Computed values

- PdS2/ZrS2 van der Waals heterostructure: r²SCAN+rVV10 binding energy 14.6 meV/Å², spacing 3.22 Å, interface dipole -0.129 eV
- lanthanum(III) phosphate (LaPO4) (I41/amd): DFT-HSE06 calculated band gap 7.29 eV; vs observed: LaPO4 (P21/c): optical gap = 8.0 eV (host exciton creation energy near 10 K)
- Au2SiTe3 (Cmc21): r²SCAN+rVV10 density 7.68 g/cm³, energy above competing phases 117 meV/atom, cohesive energy 3.29 eV/atom
- BiHSrZn (P3m1): HSEsol calculated band gap 1.16 eV
- AsRuTa (F-43m): r²SCAN with spin–orbit coupling (remark: The undoped crystal's own electrons and holes change the coefficient by 10 μV/K or more up to 10¹⁹ per cm³ at 900 K, and the second set's often at heavier doping and lower temperature too. Those values hang on the gap, and on giving electrons and holes the same relaxation time. r2SCAN usually makes a gap too narrow. HSE06 gives these bands a gap of 1.32 eV) undoped conductivity over relaxation time (600 K) 0.0029 ×10¹⁸ per Ω m s, undoped conductivity over relaxation time (900 K) 0.091 ×10¹⁸ per Ω m s
- wurtzite gallium mononitride, pair made of substitutional C on the Ga site and a F interstitial (C_Ga–F_i): DFT-HSE06 (remark: C_Ga–F_i(+2) can rearrange into a lower defect; C_Ga–F_i can rearrange into a lower defect; shallow levels aren't counted) highest stable charge 2 e
- BLa3O9Te (P63): DFT-r2SCAN refractive indices for light polarised (across c) 1.952, refractive indices for light polarised (along c) 1.941
- YNiZn2 (Cmcm): DFT-r2SCAN field gradient Vzz (Y) 6.01 ×10²¹ V/m², field gradient's asymmetry (Y) 0.46, field gradient Vzz (Ni) -2.05 ×10²¹ V/m², field gradient's asymmetry (Ni) 0.60, quadrupole coupling size (Ni) 8.04 MHz, highest NQR line (Ni) 4.25 MHz
- C6H10F6N2Si (P2/c): r²SCAN+rVV10 mean Bader basin volume (N) 11.9 Å³, mean Bader basin volume (H) 3.7 Å³, mean Bader basin volume (Si) 2.3 Å³, mean Bader basin volume (C) 10.8 Å³, mean Bader basin volume (F) 14.2 Å³
- Zr6Ti4AgAu (I4/mmm): PET-MAD-S 1.6 (machine-learned potential) lowest optical phonon at the zone centre (negative if imaginary) 67.21 cm⁻¹
- Ag4Al4O3S5 (P1): MACE-MPA-0 (machine-learned potential) volume 18.8 Å³/atom
- IrLaO5Y (C2/m): DFT-r2SCAN volume 14.6 Å³/atom